{"compound": "CaPbHf2O6", "space_group": "Imm2, no. 44", "system": "+3% (100) biaxial strain, out-of-plane dimension fixed", "method": "DFT (r2SCAN)", "calculated smallest direct gap [eV]": 3.881}
{"compound": "Li6TaBiO8", "space_group": "Fmm2, no. 42", "system": "-2% strain applied along the [010] axis", "method": "GW (G0W0 from PBEsol)", "calculated smallest direct gap [eV]": 4.320}
{"compound": "Li2SrO2", "space_group": "P-3m1, no. 164", "method": "hybrid DFT (HSE06)", "calculated smallest direct gap [eV]": 6.010}
{"compound": "BaCa2GaO4F", "space_group": "I4/mcm", "system": "on the lattice of BaSr2GaO4F", "method": "DFT (r2SCAN)", "calculated smallest direct gap [eV]": 4.349}
{"compound": "HfSe2", "space_group": "R-3m, no. 166", "system": "+3% (0001) biaxial strain, out-of-plane dimension fixed", "method": "Hartree-Fock", "calculated smallest direct gap [eV]": 8.440, "measured": "unstrained HfSe2 (1T, P-3m1): smallest direct gap = 2.02 eV (reflectivity)"}
{"compound": "C4H9PO4S", "space_group": "Pc, no. 7", "system": "+3% strain applied along the [001] axis", "method": "r2SCAN0", "calculated smallest direct gap [eV]": 6.431}
{"compound": "NaLuO2", "space_group": "P63/mmc, no. 194", "system": "-2% strain applied along the [1-100] axis", "method": "hybrid DFT (HSE06)", "calculated smallest direct gap [eV]": 5.370}
{"compound": "SnHg2TeSSe", "space_group": "P21, no. 4", "method": "CAM-B3LYP", "calculated smallest direct gap [eV]": 4.502}
{"compound": "ordered Cd0.5Hg0.5SiP2", "space_group": "I-4, no. 82", "system": "same cell size and shape as MgHgSi2P4", "method": "HISS", "calculated smallest direct gap [eV]": 2.156, "hole mass (harmonic mean over directions) [m_e]": 0.302}
{"compound": "ordered CuIn0.5Ga0.5Te2", "space_group": "I-4, no. 82", "system": "(110) biaxial strain, ε = +2.25%", "method": "TASK", "calculated smallest direct gap [eV]": 0.693, "measured": "CuIn0.5Ga0.5Te2 (alloy, I-42d): band gap = 1.27 eV (film, optical absorption)"}
{"compound": "S", "space_group": "P3221, no. 154", "system": "uniaxially strained by +1.5% along [0001], zero transverse strain", "method": "DSH", "calculated smallest direct gap [eV]": 4.194}
{"compound": "Ba2Sr2AsSbCl2", "space_group": "P2/m, no. 10", "method": "DD-RSH-CAM", "calculated smallest direct gap [eV]": 1.970}
{"compound": "Zn2SiO4", "space_group": "I-42d", "method": "vdW-DF-cx", "calculated smallest direct gap [eV]": 2.872, "measured": "Zn2SiO4 (willemite, R-3): band gap = 5.4 eV"}
{"compound": "CH7P7O4", "space_group": "Pc, no. 7", "method": "HSE06+D3", "calculated smallest direct gap [eV]": 2.279, "hole mass (harmonic mean over directions) [m_e]": 1.398}
{"compound": "Sc2CSe", "space_group": "P63/mmc", "system": "on the lattice of Y2CSe", "method": "hybrid DFT (HSE06)", "calculated smallest direct gap [eV]": 1.613}
{"compound": "WS3", "space_group": "P21/c, no. 14", "method": "HSE12s", "calculated smallest direct gap [eV]": 1.429}
{"compound": "ordered Sc0.5Ga0.5N", "space_group": "R-3m, no. 166", "system": "uniaxially strained by +2.4% along [11-20], zero transverse strain", "method": "evGW0@r2SCAN", "calculated smallest direct gap [eV]": 3.950}
{"compound": "K2MgBrClI2", "space_group": "Immm, no. 71", "method": "DFT-PBEsol", "calculated smallest direct gap [eV]": 3.424}
{"compound": "BaCaPF", "space_group": "P4/nmm", "method": "BEEF-vdW", "calculated smallest direct gap [eV]": 1.886}
{"compound": "C38H22", "space_group": "P21/c", "system": "at 0.5 GPa", "method": "rVV10", "calculated smallest direct gap [eV]": 1.312}
{"compound": "AlVO4", "space_group": "F-43m, no. 216", "method": "B1WC", "calculated smallest direct gap [eV]": 5.145}
{"compound": "Li4CaSb2", "space_group": "R-3m, no. 166", "method": "DFT (r2SCAN)", "calculated smallest direct gap [eV]": 2.017}
{"compound": "As2O5", "space_group": "C2/c, no. 15", "method": "hybrid DFT (HSE06)", "calculated smallest direct gap [eV]": 4.077}
{"compound": "stannite Cu2ZnGeSe4", "space_group": "I-42m, no. 121", "system": "+2% strain applied along the [110] axis", "method": "hybrid DFT (HSE06)", "calculated smallest direct gap [eV]": 0.803, "energy relative to the unstrained cell [meV/atom]": 2.206, "uniaxial stress, positive in tension [GPa]": 1.602, "measured": "unstrained Cu2ZnGeSe4 (I-4): band gap = 1.38 eV (powder, diffuse reflectance)"}
{"compound": "chalcopyrite MgSiAs2", "space_group": "I-42d", "method": "mTASK", "calculated smallest direct gap [eV]": 2.418, "measured": "band gap = 1.83 eV"}
{"compound": "CuPt-ordered In0.5Al0.5P", "space_group": "R3m, no. 160", "method": "hybrid DFT (HSE06)", "calculated smallest direct gap [eV]": 2.424, "measured": "In0.5Al0.5P (zincblende random alloy, F-43m): smallest direct gap = 2.6 eV (film, low-temperature optical absorption)"}
{"compound": "Pb2SnSTe2", "space_group": "P3m1", "system": "at 3 GPa", "method": "HISS", "calculated smallest direct gap [eV]": 0.623}
{"compound": "In2HfBr2I4", "space_group": "C2/m, no. 12", "system": "+3% (100) biaxial strain, out-of-plane dimension fixed", "method": "hybrid DFT (HSE06)", "calculated smallest direct gap [eV]": 2.989, "energy relative to the unstrained cell [meV/atom]": 3.702, "mean in-plane stress, positive in tension [GPa]": 0.428}
{"compound": "zinc-blende GaAs", "space_group": "F-43m, no. 216", "system": "+4.5% strain applied along the [001] axis", "method": "DFT-PBEsol", "remark": "doubtful: the gap is so narrow that the bands may be crossed or inverted", "calculated smallest direct gap [eV]": 0.137, "measured": "unstrained GaAs (F-43m): band gap = 1.43 eV (bulk)"}
{"compound": "GeSb2SeTe3", "space_group": "Pm, no. 6", "method": "HSE06@PBE", "calculated smallest direct gap [eV]": 0.594}
{"compound": "SrZnO2", "space_group": "R-3m, no. 166", "system": "(0001) biaxial strain, ε = +2.4%", "method": "r2SCAN+D4", "calculated smallest direct gap [eV]": 3.304, "measured": "SrZnO2 (Pnma): band gap = 3.95 eV (nanostructure, optical absorption edge)"}
{"compound": "Zn2CdHgSe4", "space_group": "I-42m", "method": "hybrid DFT (HSE06)", "calculated smallest direct gap [eV]": 1.327, "hole mass (harmonic mean over directions) [m_e]": 0.232}